r²SCAN+U shifted to the HSE06 gap gives KMnScF6 (space group P-31c) a refractive index at 589 nm (across c) of 1.44 and a refractive index at 589 nm (along c) of 1.41.
r²SCAN+U predicts that Ce4SiBr6 (space group Pbam) has an electrons per atom (filled shells, Br 4p) of 5.3 and a band centre from the Fermi level (filled shells, Br 4p) of -4.88 eV.
HSE06 with spin–orbit coupling gives holes in Zr2Ni2GaBi (space group I-42d) a Seebeck coefficient at 300 K (doping 1e+18 per cm³) of 615 μV/K, a Seebeck coefficient at 300 K (doping 1e+19 per cm³) of 418 μV/K, a Seebeck coefficient at 300 K (doping 1e+20 per cm³) of 228 μV/K and a Seebeck coefficient at 300 K (doping 1e+21 per cm³) of 70 μV/K.
r²SCAN+DMFT at 600 K with a fixed double counting predicts that BaFe4As4 (space group P4/mmm) (double counting: fixed, bands: r2scan, kelvin: 600) has a magnetic ions' share of the states at the poorer edge of the gap by DMFT, taken as 0 if there is no gap or a wide band sets it of 0.00 %.
r2SCAN meta-GGA predicts that La2AgGaS5 (space group Cmc21) (absolute temperature 300 K) has a lattice thermal conductivity of 0.99 W/(m K), an isotopically pure lattice thermal conductivity of 1.0 W/(m K), a lattice thermal conductivity in 100 nm grains of 0.81 W/(m K), a lattice thermal diffusivity of 0.57 mm²/s, an isochoric heat capacity of 1.74 MJ/(m³ K) and a heat capacity weighted anharmonic linewidth percent of frequency of 5.1.
r2SCAN meta-GGA gives K2C2O4 (space group Pbam) a highest polar longitudinal frequency of 1724 cm-1.
r²SCAN shifted to the HSE06 gap gives Ca2PbUO6 (space group R3) an onset of direct absorption at 1 per μm of 3.15 eV, a theoretical onset above band gap of 0.02 eV, an onset of direct absorption at 10 per μm of 3.87 eV, a direct absorption at 589 nm of 0.00 per μm and an efficiency of an ideal solar cell 0.5 μm thick by direct absorption of 1.8 %.
r²SCAN with HSE06 band edges gives the Zr2Si/InGaP2(001) interface (remark: this method failed its lab check) an electron barrier of 0.86 eV and a hole barrier of 0.87 eV.
r²SCAN+U predicts that CuNi3O4 (space group Cmmm) has an energy above hull of 48 meV/atom and a density of 6.79 g/cm³.
r²SCAN+rVV10 predicts that C7H7NO6Zn (space group C2/c) has a rms displacement along one axis at 0 K (N) of 0.059 Å, a rms displacement along one axis at 0 K (H) of 0.133 Å, a rms displacement along one axis at 0 K (Zn) of 0.048 Å, a rms displacement along one axis at 0 K (C) of 0.059 Å and a rms displacement along one axis at 0 K (O) of 0.071 Å.
r2SCAN meta-GGA gives Sc2HfZr5 (space group I4mm) a nearest neighbours (Zr–Zr) of 2.97 Å, a nearest neighbours (Hf–Zr) of 3.16 Å and a nearest neighbours (Sc–Zr) of 3.16 Å.
r²SCAN shifted to the HSE06 gap gives RbK2LaF6 (space group R3) an onset of direct absorption at 1 per μm of 8.34 eV, a theoretical onset above band gap of 0.20 eV, an onset of direct absorption at 10 per μm of 9.08 eV, a direct absorption at 589 nm of 0.00 per μm and an efficiency of an ideal solar cell 0.5 μm thick by direct absorption of 0.0 %.
r²SCAN+rVV10 predicts that Hg3CdTe4 (space group P-43m) has a sunlight absorbed by an opaque piece of 66 %, a daylight through a 10 nm film of 36 % and a mean interband ε2 from 800 to 2500 nm of 3.4.
HSE06 hybrid DFT predicts that the V_{Sn}^{0} defect (next to 1 Ge and 3 Sn) in Sn3Ge2Si2 (space group P1) (28-atom simulation cell) has a theoretical gap between filled and empty levels of 0.000 eV.
r²SCAN+U+rVV10 predicts that KSrMnCl6 (space group C2/c) has a hole mass (at 14° from [10−1]) of 8.9 m_e.
r²SCAN+rVV10 predicts that a self-trapped electron in BaCaTe4 (space group P4/nbm) (remark: no self-trapped carrier was found) has a trapping energy of 0.00 eV.
r²SCAN+U gives CoNb2O6 (space group C2/m) a mean spins with what they induce (Co) of 3 μB.
r2SCAN meta-GGA gives La2PdAg2 (space group Amm2) a field gradient Vzz (Pd) of -13.3 ×10²¹ V/m², a field gradient's asymmetry (Pd) of 0.58, a quadrupole coupling size (Pd) of 213 MHz and a highest NQR line (Pd) of 60.4 MHz.
MACE-MPA-0+D3(BJ) (machine-learned potential) predicts that the Bi_{Pt} defect in Li2PtH6 (space group Fm-3m) (substituted fraction x = 1/8) has a substitution energy of 6.3 eV.
r²SCAN+rVV10 gives a film of ZnGeAs2(100) on AlGaAs2(001) [zincblende (100)], coincidence cell 3 (remark: not checked against measurements) a valence offset (film less substrate) of 0.38 eV and a conduction offset (film less substrate) of -0.40 eV.
r2SCAN meta-GGA gives Pa2O5 (space group R-3m) (temperature: 300) a lattice thermal conductivity in its best direction at 300 K by the Boltzmann equation in r2SCAN of 7.90 W/(m K), a mean lattice thermal conductivity with one isotope of each element at 300 K by the Boltzmann equation in r2SCAN of 7.58 W/(m K), a share of the heat-carrying phonons' scattering that is by four-phonon collisions at 300 K by the Boltzmann equation in r2SCAN of 4.9 %, a free path beyond which half of the heat is carried at 300 K by the Boltzmann equation in r2SCAN of 17.7 nm, a lattice thermal conductivity along a at 300 K by the Boltzmann equation in r2SCAN of 7.90 W/(m K) and a lattice thermal conductivity along b at 300 K by the Boltzmann equation in r2SCAN of 7.90 W/(m K).
r²SCAN+rVV10 predicts that Cs3InS3 (space group C2/m) (absolute temperature 300 K) has a lattice thermal conductivity (a) of 0.58 W/(m K), a lattice thermal conductivity (b) of 0.41 W/(m K) and a lattice thermal conductivity (c) of 0.64 W/(m K).
r²SCAN+rVV10 with HSE06 band edges gives the V_{O} defect in α-MoO3 (space group Pnma) (4c site (0.23, 0.25, 0.03), in equilibrium with the host's decomposition products) (remark: further charges may be stable) a formation energy with Fermi level at valence band top (charge +2) of -2.48 eV.
r2SCAN meta-GGA predicts that rhombohedral Th2Fe7 (space group R-3m) has an elastic constant (C11) of 186 GPa, an elastic constant (C12) of 75.0 GPa, an elastic constant (C13) of 80.9 GPa, an elastic constant (C33) of 198 GPa, an elastic constant (C44) of 50.2 GPa and an elastic constant (C14) of 7.1 GPa.
HSE06 with spin–orbit coupling predicts that an In0.1875Ga0.8125P/In0.4375Ga0.5625As0.6875P0.3125 heterostructure, strained to GaAs (001) has an electron barrier from the first layer into the second of -0.347 eV, a hole barrier from the first layer into the second of -0.364 eV, a theoretical first layer's gap of 1.85 eV and a theoretical second layer's gap of 1.14 eV.
Measurements on AgInW2O8 (P2/c) find a band gap of 3.12 eV (nanostructure, UV-vis diffuse reflectance). r2SCAN meta-GGA predicts that AgInW2O8 (space group P2/c) has a theoretical band gap of 2.4 eV.
Measurements on Ba4Ta2O9 (P63/m) find a volume of 17.83 Å³/atom (diffraction). DFT (PBEsol) predicts that 6H-Ba4Ta2O9 (space group P63/m) has a volume of 17 Å³ per atom.
r2SCAN meta-GGA gives the (11-2) surface of PbTi3O7 (space group C2/c) a surface energy of 0.8 J/m².
HSE06 hybrid DFT gives CsZn4SbO7 (space group P63mc) a theoretical band gap of 2.8 eV.
r²SCAN shifted to the HSE06 gap predicts that LuNbO4 (space group P2/c) has an onset of direct absorption at 1 per μm of 5.31 eV, a theoretical onset above band gap of 0.34 eV, an onset of direct absorption at 10 per μm of 5.62 eV, a direct absorption at 589 nm of 0.00 per μm and an efficiency of an ideal solar cell 0.5 μm thick by direct absorption of 0.0 %.
r²SCAN+rVV10 gives HgAlBr4 (space group P-1) an electron mass (at 5° from [01−1]) of 0.52 m_e, an electron mass (at 21° from [1−10]) of 1.9 m_e and an electron mass (at 21° from a) of 3.5 m_e.
r2SCAN meta-GGA gives VFeRuZn (space group F-43m) a plasma frequency of 2.32 eV, a rms Fermi velocity of 1.73 ×10⁵ m/s and a resistivity times mean free path of 18.9 ×10⁻¹⁶ Ω m².